{"formula": "La2Y2CBi2", "sg": "I4/mmm", "xc": "r2SCAN+rVV10", "magnetic polarization J [T]": 0.066, "electron spin polarisation at ε_F [%]": 25}
{"formula": "CeEuCuTeSe2", "sg": "Cmcm", "xc": "r2SCAN+rVV10", "magnetic polarization J [T]": 0.56}
{"formula": "C15 EuPt2", "xc": "DFT-r2SCAN", "magnetic polarization J [T]": 1.41, "electron spin polarisation at ε_F [%]": 37, "expt.": "net moment 2.33 μB/atom (by magnetisation measurements, on a single crystal)"}
{"formula": "BaV6O11", "sg": "P63/mmc", "xc": "DFT-r2SCAN", "magnetic polarization J [T]": 0.60, "electron spin polarisation at ε_F [%]": 100}
{"formula": "Ni3Pd4Cu", "sg": "C2/m", "xc": "DFT-r2SCAN", "magnetic polarization J [T]": 0.44, "electron spin polarisation at ε_F [%]": -64}
{"formula": "Na3Mn3GeO8", "sg": "C2/m", "xc": "r2SCAN+U", "magnetic polarization J [T]": 0.28}
{"formula": "Ti2Co2Ni2GaAl", "sg": "P-4m2", "xc": "DFT-r2SCAN", "magnetic polarization J [T]": 0.47, "electron spin polarisation at ε_F [%]": 94}
{"formula": "Li2NiCr3O8", "sg": "R-3m", "xc": "r2SCAN+U", "magnetic polarization J [T]": 0.68, "electron spin polarisation at ε_F [%]": 100}
{"formula": "Sb2P5O16", "sg": "Pc", "xc": "DFT-r2SCAN", "magnetic polarization J [T]": 0.031}
{"formula": "CrBr2Cl", "sg": "C2/m", "xc": "r2SCAN+U+rVV10", "magnetic polarization J [T]": 0.34}
{"formula": "LaSc2", "sg": "P-3m1", "xc": "DFT-r2SCAN", "magnetic polarization J [T]": 0.095, "electron spin polarisation at ε_F [%]": 6}
{"formula": "Y2VZnN", "sg": "P4/mmm", "xc": "DFT-r2SCAN", "magnetic polarization J [T]": 0.28, "electron spin polarisation at ε_F [%]": -26}
{"formula": "Fe2NiCu", "sg": "P4mm", "xc": "DFT-r2SCAN", "magnetic polarization J [T]": 1.57, "electron spin polarisation at ε_F [%]": -57}
{"formula": "Cu3MnTe2S2", "sg": "Cmm2", "xc": "DFT-r2SCAN", "magnetic polarization J [T]": 0.13, "electron spin polarisation at ε_F [%]": 77}
{"formula": "GdOs2B2", "sg": "Fddd", "xc": "DFT-r2SCAN", "magnetic polarization J [T]": 1.11, "electron spin polarisation at ε_F [%]": 15}
{"formula": "TiNi6Al", "sg": "P4/mmm", "xc": "DFT-r2SCAN", "magnetic polarization J [T]": 0.075, "electron spin polarisation at ε_F [%]": -74}